Computed values

AsBaRh₂Sn (No. 107)
functional: r2SCAN
heat of formation: -0.81 eV/atom

Ca4Sb3 (I-43d)
functional: r2SCAN+rVV10
heat of formation: -1.18 eV/atom

OsB (P63/mmc)
functional: r2SCAN
heat of formation: -0.17 eV/atom

BaPt₂Sb₂ (No. 12)
functional: r2SCAN
heat of formation: -0.90 eV/atom

CaLaTl2 (Fm-3m)
functional: PBE
heat of formation: -0.44 eV/atom

RhRuSb₂Zr₂ (No. 115)
functional: r2SCAN
heat of formation: -0.90 eV/atom

GdNi5 (F-43m)
functional: r2SCAN
heat of formation: -0.14 eV/atom
experiment: GdNi5 (P6/mmm): formation enthalpy -165 kJ/mol (powder, direct synthesis calorimetry)

O₂Se (No. 92)
functional: r2SCAN+rVV10
heat of formation: -0.70 eV/atom
experiment: O2Se (P42/mbc): formation enthalpy -56.4 kcal/mol (298 K)

Pt₂Ra (No. 227)
functional: r2SCAN
heat of formation: -0.69 eV/atom

RbRhSn₃ (No. 194)
functional: r2SCAN+rVV10
heat of formation: -0.25 eV/atom

I₆K₂MgSn (No. 149)
functional: r2SCAN+rVV10
heat of formation: -1.15 eV/atom

InNa₃O₃ (No. 2)
functional: PBE
heat of formation: -1.40 eV/atom

BiLaS₃ (No. 62)
functional: PBE
heat of formation: -1.27 eV/atom

IrO₂ (No. 136)
functional: MS2
remark: doubtful: it includes the strain energy of another functional's geometry
heat of formation: -0.84 eV/atom
experiment: formation enthalpy -0.8615 eV/atom

BBr₂H₄Tl₃ (No. 156)
functional: r2SCAN+rVV10
heat of formation: -0.41 eV/atom

CuMnSb (No. 129)
functional: r2SCAN
heat of formation: -0.08 eV/atom